Bi8In3Nb4MoO28 in P1 by HSE06 hybrid DFT → theoretical direct band gap 1.53 eV
cadmium silicon diphosphide in I-42d by r2SCAN meta-GGA → theoretical direct band gap 1.61 eV; vs observed: smallest direct gap = 2.71 eV (chalcopyrite, 90 K, thermoreflectance)
LiRaP (lithium radium phosphide) in Pnma by HSE06 hybrid DFT → theoretical direct band gap 1.77 eV, theoretical E_gap with SO coupling 1.50 eV, theoretical minimum direct band gap with spin-orbit coupling 1.75 eV
Cu3NiPd2O6 (copper nickel palladium oxide) in I4122 by HSE06 hybrid DFT → theoretical direct band gap 2.98 eV
Cd2TeS in I-42d by r²SCAN+rVV10 → theoretical direct band gap 1.18 eV
Na2ScCrF8 (sodium scandium chromium fluoride) in Cmmm by HSE06 hybrid DFT → theoretical direct band gap 5.42 eV
orthorhombic silicon monophosphide in Cmc21, structure relaxed with r2SCAN+rVV10 by G₀W₀@r²SCAN → theoretical direct band gap 2.26 eV; vs observed: band gap = 1.71 eV
KSiSe3 in P-1 by HSE06 hybrid DFT → theoretical direct band gap 2.50 eV, theoretical E_gap with SO coupling 2.33 eV
HgMoCl5 (mercury molybdenum chloride) in P-1 by HSE06 hybrid DFT → theoretical direct band gap 3.32 eV
Ba2Rh3O8 in C2/m by r2SCAN meta-GGA → theoretical direct band gap 0.43 eV
Zn4BeTe5 (zinc beryllium telluride) in R3m by HSE06+D3 → theoretical direct band gap 2.69 eV, density 5.73 g/cc, energy relative to competing phases 24 meV per atom
RuBrCl5 in C2/c by HSE06 hybrid DFT → theoretical direct band gap 1.93 eV
lithium zinc nitride in F-43m by r²SCAN0 → theoretical direct band gap 2.93 eV; vs observed: band gap = 1.98 eV (photoacoustic spectroscopy)
C2H7CeO8S in P-1 by HSE06 hybrid DFT → theoretical direct band gap 4.53 eV
Cu2CrCl6 in P-1 by HSE06 hybrid DFT → theoretical direct band gap 0.06 eV
alpha-hexaboron monoxide by vdW-DF3-opt2 → theoretical direct band gap 1.99 eV
EuZrS3 in Pnma by HSE06 hybrid DFT → theoretical direct band gap 0.53 eV; vs observed: optical gap = 1.09 eV (at an unstated temperature, by ultraviolet-visible-near-infrared spectroscopy)
C13H13Cl2NO in P21 by HSE06 hybrid DFT → theoretical direct band gap 4.78 eV, theoretical E_gap with SO coupling 4.72 eV
KNaNbCl6 (potassium sodium niobium chloride) in P-31c by HSE06 hybrid DFT → theoretical direct band gap 1.61 eV
TlTeI3 in P1 by HSE06 hybrid DFT → theoretical direct band gap 2.39 eV, density 5.13 g/cc, energy relative to competing phases 32 meV per atom
RhZrSbSe5 in C2/m by r²SCAN+rVV10 → theoretical direct band gap 0.35 eV
yttrium monoaluminate in Pnma by HSE06 hybrid DFT → theoretical direct band gap 7.36 eV, theoretical E_gap with SO coupling 7.34 eV
KLiPbCl4 (potassium lithium lead chloride) in P21/m by HSE06 hybrid DFT → theoretical direct band gap 5.01 eV, theoretical E_gap with SO coupling 4.32 eV, theoretical minimum direct band gap with spin-orbit coupling 4.39 eV
GdY7O12 (gadolinium yttrium oxide) in I212121 by r2SCAN meta-GGA → theoretical direct band gap 4.50 eV
chalcopyrite lithium aluminum ditelluride by HSE06 hybrid DFT → theoretical direct band gap 3.12 eV, density 4.00 g/cc, energy relative to competing phases -54 meV per atom
La2PuN4 in Pbam by HSE06 hybrid DFT → theoretical direct band gap 1.72 eV
arsenolite (arsenious oxide) by HSE06 hybrid DFT → theoretical direct band gap 5.46 eV; vs observed: band gap = 4.0 eV (senarmontite type)
TlSr2YBr8 in P2/m by HSE06 hybrid DFT → theoretical direct band gap 4.41 eV, theoretical E_gap with SO coupling 4.29 eV, theoretical minimum direct band gap with spin-orbit coupling 4.36 eV
C14H12Br2CoO6 in C2/c by HSE06 hybrid DFT → theoretical direct band gap 2.88 eV
In4As3P in Pmm2 by HSE06 hybrid DFT → theoretical direct band gap 0.64 eV, theoretical E_gap with SO coupling 0.56 eV
CsRbTlCl3 (cesium rubidium thallium chloride) in P21/m by HSE06 hybrid DFT → theoretical direct band gap 4.39 eV, theoretical E_gap with SO coupling 4.20 eV, theoretical minimum direct band gap with spin-orbit coupling 4.22 eV
Ca2Ge7O16 in P-4b2 by GW (G₀W₀@r²SCAN) → theoretical direct band gap 6.03 eV, quasiparticle weight at the valence band maximum 0.79, Z_CBM 0.84, theoretical E_gap with SO coupling 5.99 eV, theoretical minimum direct band gap with spin-orbit coupling 6.03 eV; vs observed: optical gap = 5.5 eV (powder, diffuse reflectance)